First-principles data

NiRuHfSi2 (I-4m2, tetragonal) by DFT (PBEsol) → c33 354.6 GPa, c44 93.71 GPa, ħω_p (directional average) 4.661 eV, Drude plasma frequency for light polarized in the basal plane 3.991 eV, unscreened plasma frequency along c 5.771 eV, ⟨ρλ⟩ (orientational average) 12.43 10⁻¹⁶ Ω m²
chalcopyrite copper aluminum disulfide (I-42d, tetragonal) by DFT (PBEsol) → c33 123.2 GPa, c44 49.58 GPa, Poisson's ratio (Hill) 0.326, longitudinal sound velocity vl (polycrystalline) 6.252 km s⁻¹, polycrystalline transverse sound velocity 3.180 km s⁻¹, elastic Debye temperature θD 404.3 K
α-titanium (P63/mmc, hexagonal) by DFT (PBEsol) → c33 198.2 GPa, c44 41.46 GPa, Poisson's ratio (Hill) 0.332, longitudinal sound velocity vl (polycrystalline) 6.122 km s⁻¹, polycrystalline transverse sound velocity 3.070 km s⁻¹, elastic Debye temperature θD 401.3 K [expt.: C33 181 GPa (α (hcp), single crystal, 298 K), C44 46.7 GPa (hcp), Poisson's ratio 0.321 (293 K), longitudinal speed of sound 6.07 km/s (polycrystal, 295 K), transverse speed of sound 3.125 km/s (polycrystal, 295 K), Debye temperature 420 K (α, calorimetric)]
Ba2NCl (R-3m, rhombohedral) by DFT-LDA → c33 91.68 GPa, c44 27.19 GPa, Poisson's ratio (Hill) 0.317, longitudinal sound velocity vl (polycrystalline) 3.929 km s⁻¹, polycrystalline transverse sound velocity 2.033 km s⁻¹, elastic Debye temperature θD 229.2 K
wurtzite zinc oxide (P63mc, hexagonal), under biaxial strain of +1% in the (0001) plane by DFT (PBEsol) → c33 197.6 GPa, c44 37.16 GPa, strain energy per atom 1.122 meV per atom, mean biaxial stress (tension positive) 2.128 GPa, Poisson's ratio (Hill) 0.369, longitudinal sound velocity vl (polycrystalline) 5.850 km s⁻¹ [expt.: ZnO (P63mc): C44 42.5 GPa (at room temperature, on a single crystal); unstrained ZnO (P63mc): longitudinal speed of sound 6350 m/s; unstrained ZnO (hexagonal, P63mc): C33 209.5 GPa, Poisson's ratio 0.358 (293 K, polycrystal average from single-crystal data)]
Al3AsSb2 (I-4m2) by DFT (PBEsol) → c33 87.26 GPa, c44 40.26 GPa, Poisson's ratio (Hill) 0.272, estimated Vickers hardness (empirical correlation) 4.791 GPa, longitudinal sound velocity vl (polycrystalline) 4.965 km s⁻¹, polycrystalline transverse sound velocity 2.781 km s⁻¹
defect chalcopyrite CdAl2Se4 (I-4) by DFT (PBEsol) → c33 52.27 GPa, c44 30.09 GPa, Poisson's ratio (Hill) 0.268, longitudinal sound velocity vl (polycrystalline) 3.746 km s⁻¹, polycrystalline transverse sound velocity 2.109 km s⁻¹, elastic Debye temperature θD 238.0 K
AlBN2 (P-4m2, tetragonal) by DFT (PBEsol) → c33 515.7 GPa, c44 212.2 GPa, Poisson's ratio (Hill) 0.227, estimated Vickers hardness (empirical correlation) 26.92 GPa, longitudinal sound velocity vl (polycrystalline) 12.22 km s⁻¹, polycrystalline transverse sound velocity 7.256 km s⁻¹
AlScN2 (R-3m, rhombohedral) by DFT-LDA → c33 536.6 GPa, c44 154.9 GPa, Poisson's ratio (Hill) 0.218, longitudinal sound velocity vl (polycrystalline) 10.42 km s⁻¹, polycrystalline transverse sound velocity 6.257 km s⁻¹, elastic Debye temperature θD 974.0 K
argutite (germania) by DFT (PBEsol) → c33 534.3 GPa, c44 140.9 GPa, Poisson's ratio (Hill) 0.260, longitudinal sound velocity vl (polycrystalline) 8.112 km s⁻¹, polycrystalline transverse sound velocity 4.623 km s⁻¹, elastic Debye temperature θD 723.8 K [expt.: C33 599.4 GPa (rutile structure, 298 K), C44 161.5 GPa (single crystal, ultrasonics), Poisson's ratio 0.26 (tetragonal, isotropic average), longitudinal speed of sound 8.56 km/s (rutile, 293 K, Hill average of single-crystal elastic constants, ultrasonic pulse), transverse speed of sound 4.9 km/s (rutile, 298 K), Debye temperature 773.3 K (rutile, 293 K, from elastic constants, Hill average of single-crystal elastic constants, ultrasonic pulse)]
B2AsSb (P-4m2) by DFT (PBEsol) → c33 231.2 GPa, c44 120.5 GPa, Poisson's ratio (Hill) 0.168, estimated Vickers hardness (empirical correlation) 15.49 GPa, longitudinal sound velocity vl (polycrystalline) 6.668 km s⁻¹, polycrystalline transverse sound velocity 4.214 km s⁻¹
Ti2HfC2N (P-3m1, trigonal) by DFT (PBEsol) → c33 522.8 GPa, c44 206.2 GPa, ħω_p (directional average) 5.109 eV, Drude plasma frequency for light polarized in the basal plane 5.251 eV, unscreened plasma frequency along c 4.813 eV, ⟨ρλ⟩ (orientational average) 12.89 10⁻¹⁶ Ω m²
CaPd2Si2 (I4/mmm) by DFT (PBEsol) → c33 191.9 GPa, c44 55.30 GPa, Poisson's ratio (Hill) 0.328, longitudinal sound velocity vl (polycrystalline) 5.435 km s⁻¹, polycrystalline transverse sound velocity 2.751 km s⁻¹, elastic Debye temperature θD 356.5 K